DFT results

DFT-r2SCAN predicts that ZrScCS [P-6m2] has a theoretical band-gap energy of 0.00 eV.
DFT-HSE06 gives RhCoNb10 [C2/m] ((100) biaxial strain, ε = +3%) a theoretical band-gap energy of 0.00 eV.
DFT-PBEsol predicts that GaInB2N4 [I-42m] has a theoretical band-gap energy of 1.95 eV.
DFT-HSE06 gives CaMg2P2 [P-3m1] a theoretical band-gap energy of 2.09 eV.
DFT-r2SCAN gives K2Na2Nd4Nb2O13 [C2/c] (remark: 4f levels left out) a theoretical band-gap energy of 4.43 eV.
HSE06+D3 predicts that AgCdAlTe3 [Cm] has a theoretical band-gap energy of 1.45 eV.
LC-ωPBE predicts that ZrRu2Si [Fm-3m] (-2% uniaxial strain along [001]) has a theoretical band-gap energy of 4.91 eV.
DFT-PBEsol predicts that B4N3As [P3m1] ((0001) biaxial strain, ε = -1.2%) has a theoretical band-gap energy of 0.00 eV.
DFT-HSE06 gives C8H20N6O4S2 [P-1] a theoretical band-gap energy of 4.24 eV.
DFT-HSE06 gives Ce4CI2BrCl2 [C2/m] a theoretical band-gap energy of 0.00 eV.
Experiment gives unstrained Mn2P (P-62m) a band gap of 0 eV (a metal, no gap). DFT-HSE06 gives Mn2P [I4/mcm] (+1.2% shear deformation between [001] and [110]) a theoretical band-gap energy of 0.00 eV.
Experiment gives Al0.4Ga0.6N (alloy, wurtzite, P63mc) a band gap of 4.22 eV (film, 295 K, optical transmission). evGW@r2SCAN gives Al2Ga3N5 [Imm2] a theoretical band-gap energy of 4.49 eV.
DFT-HSE06 predicts that InScMgI6 [P312] has a theoretical band-gap energy of 2.33 eV.
DFT-HSE06 gives Pd2BaP2 [P4/mmm] a theoretical band-gap energy of 0.00 eV.
DFT-HSE06 gives K2TlSmI6 [R3] (remark: 4f levels left out) a theoretical band-gap energy of 3.75 eV.
HISS predicts that the (001) surface of Ni3Si4 [C2/m] (17.9 Å film) has a theoretical band-gap energy of 0.00 eV.
DFT-HSE06 gives Sn3PtSe4S4 [P-3m1] a theoretical band-gap energy of 0.75 eV.
DFT-HSE06 gives Mg2SrSb2O8 [P-3] a theoretical band-gap energy of 4.18 eV.
DFT-HSE06 predicts that W2OF8 [P2/c] has a theoretical band-gap energy of 2.07 eV.
In the lab, NiCl2 (R-3m) shows a band gap of 4.7 eV. DFT-HSE06 gives CdCl2-type NiCl2 [R-3m] a theoretical band-gap energy of 4.24 eV.
DFT (LDA) gives Mg6GeO8 [Fm-3m] ((001) biaxial strain, ε = -1.5%) a theoretical band-gap energy of 4.38 eV.
revM11 gives CdBa3O4 [Cmmm] a theoretical band-gap energy of 8.11 eV.
DFT (LDA) gives Pd2Ti [I4/mmm] ([100] axis strained by +3%, remaining dimensions unchanged) a theoretical band-gap energy of 0.00 eV.
revTPSS gives PtCo2Fe3 [P-3m1] (cell parameters taken from Fe3Co2Ni) a theoretical band-gap energy of 0.00 eV.